Calculated properties

formula & space group & system & method & remark & result & experiment \\
\hline
PtCoO$_{2}$ (0001)/niobium phosphide (001) & - & - & r2SCAN+rVV10 & - & shortest film–substrate distance 2.54 Å & - \\
O5 Se1 Ta1 & P1, triclinic & - & r2SCAN shifted to the HSE06 gap & - & direct absorption onset at α = 1 μm⁻¹ 4.93 eV; calculated absorption edge offset above E$_{g}$ 0.19 eV; direct absorption onset at α = 10 μm⁻¹ 5.44 eV; linear absorption coefficient (direct transitions, 589 nm) 0.00 per μm; photovoltaic efficiency limit of a 0.5 μm film from direct optical transitions 0.0 % & - \\
CeOCl & P4/nmm & at 600 K & r2SCAN+U & - & v$_{median}$ of heat carriers along the axis of largest κ 2.1 km/s; median τ of heat-carrying phonons along the κ$_{max}$ direction 2.1 ps & - \\
C6 Cs2 Fe1 N6 Na1 & P2$_{1}$/c, monoclinic & - & r2SCAN meta-GGA & - & hole effective mass along the b axis 14 m_e; effective mass of holes in a direction inclined at 5° to [10$\bar{1}$] 15 m_e; hole effective mass at 25° from the normal to the bc plane 23 m_e & - \\
Cs1 Lu1 Po2 & R$\bar{3}$m, rhombohedral & - & HSE06 hybrid DFT & - & calculated E$_{g}$^dir 1.98 eV; calculated E$_{g}$^SOC 0.78 eV; calculated minimum direct band gap with spin-orbit coupling 1.06 eV & - \\
K2 Pa1 Se3 & C2/m, monoclinic & - & r2SCAN+rVV10 & - & E_above_hull 0.0 meV per atom; cohesive energy per atom 4.46 eV per atom; calculated density 4.87 g/cc; ΔH$_{f}$ (incl. SOC) -1.660 eV per atom & - \\
ordered Mg$_{3}$In$_{0.75}$Ga$_{0.25}$ & P4/mmm, tetragonal & - & r2SCAN meta-GGA & - & product of resistivity and electron mean free path along the least favourable axis 11.2 ×10⁻¹⁶ Ω m² & - \\
Ba1 Ir2 O6 Sn1 & P6$_{3}$/m, hexagonal & - & HSE06 hybrid DFT & - & net magnetization 0.0 μB/atom & - \\
Na2TlSb & Fm-3m & - & r2SCAN+rVV10 & - & single-crystal elastic constant C11 53.7 GPa; single-crystal elastic constant C12 17.1 GPa; single-crystal elastic constant C44 26.4 GPa & - \\
As1 Br2 Y2 & R$\bar{3}$m, rhombohedral & - & r2SCAN, with independent particles & - & thin-film extinction coefficient (k) at λ = 193 nm 1.36; refractive index n of the film at 193 nm 2.05 & - \\
Ag3PtRh3O8 & C2/m & - & r2SCAN shifted to the HSE06 gap & - & calculated absorption edge offset above E$_{g}$ 0.18 eV; direct absorption onset at α = 10 μm⁻¹ 2.65 eV; linear absorption coefficient (direct transitions, 589 nm) 0.00 per μm; photovoltaic efficiency limit of a 0.5 μm film from direct optical transitions 15.3 % & - \\
CaLa2YIn8 & R3m & - & mBEEF & doubtful: it includes the strain energy of another functional's geometry & energy relative to the composition-weighted average of CaY$_{3}$In$_{8}$ and CaLa$_{3}$In$_{8}$ in their R3m forms 7.972 meV per atom & - \\
Cd1 O6 Sr2 U1 & P2$_{1}$/c, monoclinic & n-type conduction & HSE06 + SOC & The electrons are so heavy that they may hop rather than move in bands, which the calculation assumes & maximum S²σ/τ at 300 K 0.55 ×10¹⁰ W/(m K² s); maximum S²σ/τ at 600 K 0.30 ×10¹⁰ W/(m K² s); maximum S²σ/τ at 900 K 0.22 ×10¹⁰ W/(m K² s) & - \\
La2NiGa6 & Fm-3m & (111) surface, 10.2 Å film & BEEF-vdW & doubtful: it includes the strain energy of another functional's geometry & surface energy γ 1.1 J m-2 & - \\
L12 TiCo3 & Pm-3m & - & r2SCAN meta-GGA & - & calculated density 8.09 g/cc; cohesive energy per atom 4.85 eV per atom; total density of states (TDOS) at E$_{F}$ 0.84 per eV per atom & - \\
As2 K1 Mg4 P1 & P4/mmm, tetragonal & - & OFR2 & - & average electron effective mass 0.41 m_e & - \\
Br6 Ge1 Pb2 & P$\bar{3}$1m, trigonal & - & r2SCAN+rVV10 shifted to the HSE06 gap & - & direct absorption onset at α = 1 μm⁻¹ 3.43 eV; calculated absorption edge offset above E$_{g}$ 0.47 eV; direct absorption onset at α = 10 μm⁻¹ 4.03 eV; linear absorption coefficient (direct transitions, 589 nm) 0.00 per μm; photovoltaic efficiency limit of a 0.5 μm film from direct optical transitions 2.2 % & - \\
Dy2 Ho1 O6 Rb3 & C2/m, monoclinic & - & r2SCAN meta-GGA & - & first-neighbor distance r(Ho–O) 2.30 Å; first-neighbor distance r(Dy–O) 2.31 Å; first-neighbor distance r(Rb–O) 2.91 Å & - \\
CaAl & I4/mmm & - & r2SCAN meta-GGA & - & CIELAB lightness L* 82; a* coordinate in CIELAB color space -2; CIELAB b* 4; C* 5 & - \\
Ca3 Mn1 O4 & Pmmm, orthorhombic & - & r2SCAN+U & - & net magnetization 0.0 μB/atom & - \\
Ba4 Bi1 O1 Te1 & Cmcm, orthorhombic & - & r2SCAN+rVV10 & - & interband imaginary permittivity ε″ at 3 eV 6.1; interband imaginary permittivity ε″ at 5 eV 6.0 & - \\
Ca1 Ga1 Sb1 & Cmcm, orthorhombic & - & HSE06 hybrid DFT & - & calculated E$_{g}$^SOC 0.00 eV & - \\
B1 LiH & - & - & DFT (PBEsol) & doubtful & V/N 8 A^3/atom & volume 8.16 Å³/atom (diffraction) \\
(031) Ge2 Ir2 Ta1 surface & Pnnm, orthorhombic & top layer Ir$_{2}$Ge, then Ta & r2SCAN meta-GGA & - & out-of-plane displacement of outer germanium atoms (positive away from the slab centre) 0.10 Å & - \\
Cu$_{6}$Sn$_{5}$ (110)/titanium hydride (101) & - & - & r2SCAN+rVV10 & - & shortest film–substrate distance 1.68 Å & - \\
Ag2 Al2 Ca1 Cu1 & Cmmm, orthorhombic & - & r2SCAN meta-GGA & - & Cu quadrupolar coupling constant C$_{Q}$ (absolute value) 1.75 MHz; highest zero-field quadrupole resonance frequency of the Cu nuclei 0.973 MHz; EFG tensor eigenvalue V$_{zz}$ for Ag 6.78 ×10²¹ V/m²; Ag-site field-gradient asymmetry parameter 0.68; EFG tensor eigenvalue V$_{zz}$ for Al -2.08 ×10²¹ V/m²; Al-site field-gradient asymmetry parameter 0.69 & - \\
Hf1 S2 & R$\bar{3}$m, rhombohedral & at 300 K & r2SCAN+rVV10 & - & Λ$_{median}$ of heat-carrying phonons 79 nm; median v$_{g}$ (heat carriers) 3.1 km/s; median lifetime of the phonons responsible for heat conduction 25 ps & - \\
In1 La4 Ni1 & P2$_{1}$/m, monoclinic & - & r2SCAN meta-GGA & - & single-crystal elastic constant C44 5.0 GPa; single-crystal elastic constant C55 13.3 GPa; single-crystal elastic constant C66 11.4 GPa; single-crystal elastic constant C15 -3.3 GPa; single-crystal elastic constant C25 -3.0 GPa; single-crystal elastic constant C35 -1.7 GPa & - \\
lead hafnate/PbZr$_{0.75}$Hf$_{0.25}$O$_{3}$ heterostructure on a (001) PrScO$_{3}$ substrate & - & - & a dielectric-dependent hybrid + SOC & - & VBO (PbHfO$_{3}$ relative to PbZr$_{0.75}$Hf$_{0.25}$O$_{3}$) 0.049 eV; calculated band gap E$_{g}$ of PbHfO$_{3}$ 3.424 eV; calculated band gap E$_{g}$ of PbZr$_{0.75}$Hf$_{0.25}$O$_{3}$ 2.901 eV & - \\
Br6 Cd1 Na1 Np1 & P$\bar{3}$1c, trigonal & - & r2SCAN+U & - & E_above_hull 40 meV per atom; calculated density 4.76 g/cc & - \\
Al1 Ca3 Pt3 & Cmcm, orthorhombic & - & r2SCAN meta-GGA & - & modulus of rigidity 31.9 GPa; Young's modulus 84.1 GPa; ν 0.32; calculated density 7.93 g/cc; B 76.2 GPa; Ranganathan–Ostoja-Starzewski anisotropy index 0.22 & - \\
Au8 Bi1 Sr2 & C2/m, monoclinic & - & r2SCAN meta-GGA & - & EFG tensor eigenvalue V$_{zz}$ for Sr 3.58 ×10²¹ V/m²; Sr-site field-gradient asymmetry parameter 0.78; Sr quadrupolar coupling constant C$_{Q}$ (absolute value) 26.4 MHz; highest zero-field quadrupole resonance frequency of the Sr nuclei 4.17 MHz; EFG tensor eigenvalue V$_{zz}$ for Bi -45.0 ×10²¹ V/m²; Bi-site field-gradient asymmetry parameter 0.19 & - \\